DFT results

## CuZnP₄O₁₂ (C2/c)
DFT-r2SCAN results
rate of change of the band gap with pressure: -8.9 meV/GPa
theoretical band-gap deformation potential dE_g/d ln V: 0.56 eV
theoretical hydrostatic deformation potential of the lowest direct gap (dE/d ln V): 0.56 eV
log-log slope of magnetic moment versus volume: -0.11
inverse volume compressibility: 63.0 GPa

## cupromolybdite (Cu₃Mo₂O₉)
r²SCAN+U results
highest magnetic moment on any atom: 0.73 Bohr magnetons
saturation magnetization: 0.00 T
energetic preference for ferromagnetism over the lowest-lying alternative ordering: -10 meV per magnetic atom
measured: ordered moment = 0.74 μB (for Cu, the largest of the copper sites' moments, at 1.6 K, by neutron diffraction, on a powder)

## La₂ZnS₄ (Pnma)
r²SCAN+rVV10 results
√⟨u_a²⟩ of S at 298 K: 0.116 Å
S rms displacement from equilibrium along b, ⟨u_b²⟩^(1/2), at 298 K: 0.116 Å
rms thermal displacement of S atoms parallel to c at 298 K: 0.111 Å

## Ba₄PdAu₃ (Pmm2)
DFT-r2SCAN results
modulus of rigidity: 14.1 GPa
Young's modulus: 37.1 GPa
ν: 0.31
calculated density: 7.85 g/cc
inverse volume compressibility: 33.2 GPa
universal anisotropic index: 0.27

## Ba₂Zn₃In₄Ga (P4̄m2)
DFT-r2SCAN results
average QTAIM atomic volume of Ba: 28.0 Å^3
average QTAIM atomic volume of Zn: 21.7 Å^3
average QTAIM atomic volume of In: 27.9 Å^3
average QTAIM atomic volume of Ga: 23.5 Å^3

## Ca₂YCu₂Al₇ (R3̄m)
DFT-r2SCAN results
ρλ figure of merit along the worst transport axis: 30.4 ×10⁻¹⁶ Ω m²

## AuPN₂ (I4̄2d)
DFT-PBEsol results
frequency of the lowest Γ-point optical mode (negative values denote imaginary frequencies): 50.27 cm-1

## Cd₂Zn₅S₄Se₃ (R3m)
DFT-HSE06 results
theoretical band-gap energy: 1.84 eV

## FeCoSi (C2/m)
DFT-r2SCAN results
modulus of rigidity: 100 GPa

## Hf2CrAl3 (P63/mmc)
DFT-r2SCAN results
remark: metallic, and in good metals electrons carry most of the heat
bulk/shear modulus ratio: 1.26
longitudinal elastic wave velocity (v_l): 5.67 km/s
shear wave velocity: 3.52 km/s
average sound speed v_avg: 3.88 km/s
Debye characteristic temperature: 448 K
minimum lattice contribution to the thermal conductivity: 1.1 W/(m K)

## Mg₃PdZn₂ (Cmmm)
DFT-r2SCAN results
modulus of rigidity: 35.9 GPa
Young's modulus: 92.2 GPa
ν: 0.28
calculated density: 5.15 g/cc
inverse volume compressibility: 71.2 GPa
universal anisotropic index: 3.6

## C₁₃H₁₃ClCuN₂O₃ (P1̄)
r²SCAN+rVV10 results
number of electrons in occupied 2p states per C atom: 2.7
mean energy of the filled carbon 2p states measured from the valence band edge: -5.26 eV
number of electrons in occupied 2p states per O atom: 4.7
mean energy of the filled oxygen 2p states measured from the valence band edge: -3.74 eV
number of electrons in occupied 3p states per Cl atom: 5.7
mean energy of the filled chlorine 3p states measured from the valence band edge: -1.91 eV

## Be₂SnGeP₄ (I4̄), O_P
DFT-HSE06 results
E(+/0) - E_VBM: 0.50 eV
E_CBM - E(+/0): 1.13 eV
E(0/−) - E_VBM: 0.76 eV
E_CBM - E(0/−): 0.87 eV

## Cu₃Si (P6₃/mmc)
DFT-r2SCAN results
average QTAIM atomic volume of Cu: 12.3 Å^3
average QTAIM atomic volume of Si: 13.0 Å^3

## Hf₃Mo₂Ag (P4/mmm)
DFT-r2SCAN results
volume-normalised absorption cross-section of a small spherical particle in water over 400–700 nm: 14 μm²/μm³
volume-normalised absorption cross-section of a small spherical particle in water over 700–1350 nm: 5.3 μm²/μm³

## La₂Mg₁₆Zn (R3m)
DFT-r2SCAN results
Mg–Zn nearest-neighbor distance: 2.93 Å
smallest magnesium–magnesium separation d_min: 2.95 Å
La–Zn nearest-neighbor distance: 3.35 Å
La–Mg nearest-neighbor distance: 3.61 Å